a learned potential, on a structure that the potential relaxed and DFT didn't predicts that orthorhombic NaSmVO4 (space group Aem2) has a volume by a learned potential, on a structure that it relaxed and DFT didn't of 12.03 Å³ per atom, a formation energy by a learned potential, on a structure that it relaxed and DFT didn't of -2.875 eV per atom and an energy above rivals by a learned potential, on a structure that it relaxed and DFT didn't of 67 meV per atom.
a learned potential, on a structure that the potential relaxed and DFT didn't predicts that rhombohedral Pr3Y3Mg4Pd12 (space group R3m) has a volume by a learned potential, on a structure that it relaxed and DFT didn't of 19.75 Å³ per atom, a formation energy by a learned potential, on a structure that it relaxed and DFT didn't of -0.789 eV per atom and an energy above rivals by a learned potential, on a structure that it relaxed and DFT didn't of 67 meV per atom.
a learned potential, on a structure that the potential relaxed and DFT didn't gives tetragonal sodium orthosilicate (Na4SiO4) (space group I-42m) a volume by a learned potential, on a structure that it relaxed and DFT didn't of 12.89 Å³ per atom, a formation energy by a learned potential, on a structure that it relaxed and DFT didn't of -2.254 eV per atom and an energy above rivals by a learned potential, on a structure that it relaxed and DFT didn't of 126 meV per atom. As measured, Na4SiO4 (P-1) has a volume of 12.71 Å³/atom (diffraction) and a formation enthalpy of -503.5 kcal/mol (298 K).
a learned potential, on a structure that the potential relaxed and DFT didn't gives hexagonal YNi2Pt3 (space group P6/mmm) a volume by a learned potential, on a structure that it relaxed and DFT didn't of 15.99 Å³ per atom, a formation energy by a learned potential, on a structure that it relaxed and DFT didn't of -0.615 eV per atom and an energy above rivals by a learned potential, on a structure that it relaxed and DFT didn't of 55 meV per atom.
a learned potential, on a structure that the potential relaxed and DFT didn't gives tetragonal copper ferrite (CuFe2O4) (space group I-42d) a volume by a learned potential, on a structure that it relaxed and DFT didn't of 11.53 Å³ per atom, a formation energy by a learned potential, on a structure that it relaxed and DFT didn't of -1.326 eV per atom and an energy above rivals by a learned potential, on a structure that it relaxed and DFT didn't of 144 meV per atom. Measurements on CuFe2O4 (phase not stated) find a formation enthalpy of -966.5 kJ/mol (298 K).
a learned potential, on a structure that the potential relaxed and DFT didn't gives orthorhombic K2MgSn (space group Cmcm) a volume by a learned potential, on a structure that it relaxed and DFT didn't of 37.67 Å³ per atom, a formation energy by a learned potential, on a structure that it relaxed and DFT didn't of -0.211 eV per atom and an energy above rivals by a learned potential, on a structure that it relaxed and DFT didn't of -12 meV per atom.
a learned potential, on a structure that the potential relaxed and DFT didn't gives rhombohedral Nb3Mo3As7Se7 (space group R3m) a volume by a learned potential, on a structure that it relaxed and DFT didn't of 18.00 Å³ per atom, a formation energy by a learned potential, on a structure that it relaxed and DFT didn't of -0.591 eV per atom and an energy above rivals by a learned potential, on a structure that it relaxed and DFT didn't of 58 meV per atom.
a learned potential, on a structure that the potential relaxed and DFT didn't predicts that orthorhombic Lu2GeSe4 (space group Imma) has a volume by a learned potential, on a structure that it relaxed and DFT didn't of 25.26 Å³ per atom, a formation energy by a learned potential, on a structure that it relaxed and DFT didn't of -1.517 eV per atom and an energy above rivals by a learned potential, on a structure that it relaxed and DFT didn't of 78 meV per atom.
a learned potential, on a structure that the potential relaxed and DFT didn't gives orthorhombic Hf2O3F2 (space group Pmmn) a volume by a learned potential, on a structure that it relaxed and DFT didn't of 13.79 Å³ per atom, a formation energy by a learned potential, on a structure that it relaxed and DFT didn't of -3.855 eV per atom and an energy above rivals by a learned potential, on a structure that it relaxed and DFT didn't of 102 meV per atom.
a learned potential, on a structure that the potential relaxed and DFT didn't predicts that tetragonal Li6SiAs (space group P4/mmm) has a volume by a learned potential, on a structure that it relaxed and DFT didn't of 14.32 Å³ per atom, a formation energy by a learned potential, on a structure that it relaxed and DFT didn't of -0.491 eV per atom and an energy above rivals by a learned potential, on a structure that it relaxed and DFT didn't of 57 meV per atom.
a learned potential, on a structure that the potential relaxed and DFT didn't predicts that hexagonal NdPt3Be2 (space group P6/mmm) has a volume by a learned potential, on a structure that it relaxed and DFT didn't of 14.93 Å³ per atom, a formation energy by a learned potential, on a structure that it relaxed and DFT didn't of -0.970 eV per atom and an energy above rivals by a learned potential, on a structure that it relaxed and DFT didn't of -45 meV per atom.
a learned potential, on a structure that the potential relaxed and DFT didn't gives orthorhombic Ni3BeSi2 (space group Cmcm) a volume by a learned potential, on a structure that it relaxed and DFT didn't of 10.20 Å³ per atom, a formation energy by a learned potential, on a structure that it relaxed and DFT didn't of -0.454 eV per atom and an energy above rivals by a learned potential, on a structure that it relaxed and DFT didn't of 51 meV per atom.
a learned potential, on a structure that the potential relaxed and DFT didn't predicts that cubic boron arsenate (BAsO4) (space group I213) has a volume by a learned potential, on a structure that it relaxed and DFT didn't of 12.81 Å³ per atom, a formation energy by a learned potential, on a structure that it relaxed and DFT didn't of -1.912 eV per atom and an energy above rivals by a learned potential, on a structure that it relaxed and DFT didn't of 59 meV per atom. As measured, BAsO4 (P3121) has a volume of 10.25 Å³/atom (diffraction).
a learned potential, on a structure that the potential relaxed and DFT didn't predicts that tetragonal TcIr2PtBe2 (space group P4/mmm) has a volume by a learned potential, on a structure that it relaxed and DFT didn't of 11.89 Å³ per atom, a formation energy by a learned potential, on a structure that it relaxed and DFT didn't of -0.537 eV per atom and an energy above rivals by a learned potential, on a structure that it relaxed and DFT didn't of 45 meV per atom.
a learned potential, on a structure that the potential relaxed and DFT didn't predicts that triclinic ScMo6S8 (space group P-1) has a volume by a learned potential, on a structure that it relaxed and DFT didn't of 18.44 Å³ per atom, a formation energy by a learned potential, on a structure that it relaxed and DFT didn't of -0.960 eV per atom and an energy above rivals by a learned potential, on a structure that it relaxed and DFT didn't of 20 meV per atom.
a learned potential, on a structure that the potential relaxed and DFT didn't gives NaYF4 (space group P4/mmm) a volume by a learned potential, on a structure that it relaxed and DFT didn't of 12.91 Å³ per atom, a formation energy by a learned potential, on a structure that it relaxed and DFT didn't of -4.005 eV per atom and an energy above rivals by a learned potential, on a structure that it relaxed and DFT didn't of 15 meV per atom. Experiment gives NaYF4 (alloy, P-6) a formation enthalpy of -2311 kJ/mol (298 K, oxide melt solution calorimetry).
a learned potential, on a structure that the potential relaxed and DFT didn't gives monoclinic niobium pentoxide (Nb2O5) (space group P2/m) a volume by a learned potential, on a structure that it relaxed and DFT didn't of 12.05 Å³ per atom, a formation energy by a learned potential, on a structure that it relaxed and DFT didn't of -2.811 eV per atom and an energy above rivals by a learned potential, on a structure that it relaxed and DFT didn't of 45 meV per atom. Experimentally, Nb2O5 (C2/c) has a volume of 11.91 Å³/atom (diffraction). Experimentally, Nb2O5 (phase not stated) has a formation enthalpy of -463.2 kcal/mol (298 K).
a learned potential, on a structure that the potential relaxed and DFT didn't gives LiZn2Sn2 (space group I-42d) a volume by a learned potential, on a structure that it relaxed and DFT didn't of 22.13 Å³ per atom, a formation energy by a learned potential, on a structure that it relaxed and DFT didn't of 0.047 eV per atom and an energy above rivals by a learned potential, on a structure that it relaxed and DFT didn't of 217 meV per atom.
a learned potential, on a structure that the potential relaxed and DFT didn't predicts that Li3La3Mo20S46 (space group Cm) has a volume by a learned potential, on a structure that it relaxed and DFT didn't of 18.47 Å³ per atom, a formation energy by a learned potential, on a structure that it relaxed and DFT didn't of -1.097 eV per atom and an energy above rivals by a learned potential, on a structure that it relaxed and DFT didn't of 50 meV per atom.
a learned potential, on a structure that the potential relaxed and DFT didn't gives rhombohedral Ag3S8 (space group R-3) a volume by a learned potential, on a structure that it relaxed and DFT didn't of 19.71 Å³ per atom, a formation energy by a learned potential, on a structure that it relaxed and DFT didn't of 0.115 eV per atom and an energy above rivals by a learned potential, on a structure that it relaxed and DFT didn't of 145 meV per atom.
a learned potential, on a structure that the potential relaxed and DFT didn't predicts that orthorhombic KLuBeS3 (space group Cmcm) has a volume by a learned potential, on a structure that it relaxed and DFT didn't of 22.11 Å³ per atom, a formation energy by a learned potential, on a structure that it relaxed and DFT didn't of -1.828 eV per atom and an energy above rivals by a learned potential, on a structure that it relaxed and DFT didn't of 58 meV per atom.
a learned potential, on a structure that the potential relaxed and DFT didn't predicts that tetragonal Li5CuSi2 (space group P-4m2) has a volume by a learned potential, on a structure that it relaxed and DFT didn't of 13.27 Å³ per atom, a formation energy by a learned potential, on a structure that it relaxed and DFT didn't of -0.225 eV per atom and an energy above rivals by a learned potential, on a structure that it relaxed and DFT didn't of 37 meV per atom.
a learned potential, on a structure that the potential relaxed and DFT didn't gives tetragonal TlYC4N4 (space group P4/nbm) a volume by a learned potential, on a structure that it relaxed and DFT didn't of 16.32 Å³ per atom, a formation energy by a learned potential, on a structure that it relaxed and DFT didn't of 0.067 eV per atom and an energy above rivals by a learned potential, on a structure that it relaxed and DFT didn't of 535 meV per atom.
a learned potential, on a structure that the potential relaxed and DFT didn't predicts that NaRhTiO4 (space group Pmc21) has a volume by a learned potential, on a structure that it relaxed and DFT didn't of 10.78 Å³ per atom, a formation energy by a learned potential, on a structure that it relaxed and DFT didn't of -2.097 eV per atom and an energy above rivals by a learned potential, on a structure that it relaxed and DFT didn't of 80 meV per atom.